Simulation summary

ScTaFe<sub>2</sub> (#123) by r2SCAN → optical reflectivity R at 450 nm 55 %, optical reflectivity R at 550 nm 52 %, optical reflectivity R at 633 nm 52 %, optical reflectivity R at 650 nm 52 %
SiAsS (#2), at a temperature of 600 K by r2SCAN+rVV10 → κ<sub>L</sub> 4.3 W m-1 K-1, k<sub>L</sub> (no isotope scattering) 4.3 W m-1 K-1, polycrystalline lattice thermal conductivity (100 nm grain size) 3.0 W m-1 K-1, lattice thermal diffusivity 2.5 mm²/s, ρc_v 1.71 MJ/(m³ K), specific-heat-weighted anharmonic phonon linewidth in percent of frequency 2.3
NbPdS<sub>2</sub> (#194) by r2SCAN → density of states at the Fermi level 0.45 per eV per atom
LaYMgTeSe3 (Pnma) by r2SCAN → volumetric mass density 4.85 g/cm³, signed distance to the hull of all other phases (positive above) 48 meV per atom, atomisation energy per atom 4.69 eV atom⁻¹
lutetium monotelluride (#194) by r2SCAN+rVV10 → average volume per atom 27.1 Å³ per atom [experiment: LuTe (Fm-3m): volume 26.48 Å³/atom (diffraction)]
Sr<sub>2</sub>CoRuO<sub>6</sub> (#12), V<sub>O</sub>[0], O-rich limit by r2SCAN → formation energy E<sub>f</sub> 2.57 eV
LaCd<sub>2</sub> (#191) by PBEsol → volumetric mass density 7.95 g/cm³, signed distance to the hull of all other phases (positive above) -44 meV per atom, N(E<sub>F</sub>) 0.72 per eV per atom
P-62m NaO(10-10) on Fm-3m LiI(100) by r2SCAN+rVV10 with HSE06 band edges → valence band discontinuity ΔE<sub>v</sub> (positive if higher in NaO) -0.09 eV, conduction band discontinuity ΔE<sub>c</sub> (positive if higher in NaO) -1.08 eV
α-platinum dioxide (#186), F<sub>O</sub>, Wyckoff site 2a, x = 0, y = 0, z = 0.11 by HSE06 → (1+/0) level relative to the valence band maximum 1.37 eV, donor ionization energy (1+/0) 1.67 eV
Al<sub>3</sub>MoO<sub>6</sub> (#155) by r2SCAN+U → average volume per atom 9.3 Å³ per atom
TaBO<sub>4</sub>(110)/BaO(100) heterostructure by r2SCAN+rVV10 with HSE06 band edges → valence band discontinuity ΔE<sub>v</sub> (positive if higher in TaBO<sub>4</sub>) -3.92 eV, conduction band discontinuity ΔE<sub>c</sub> (positive if higher in TaBO<sub>4</sub>) -1.86 eV
Ta<sub>2</sub>RuPdSn<sub>2</sub> (#122) by r2SCAN → m<sub>e</sub>* 0.89 m_e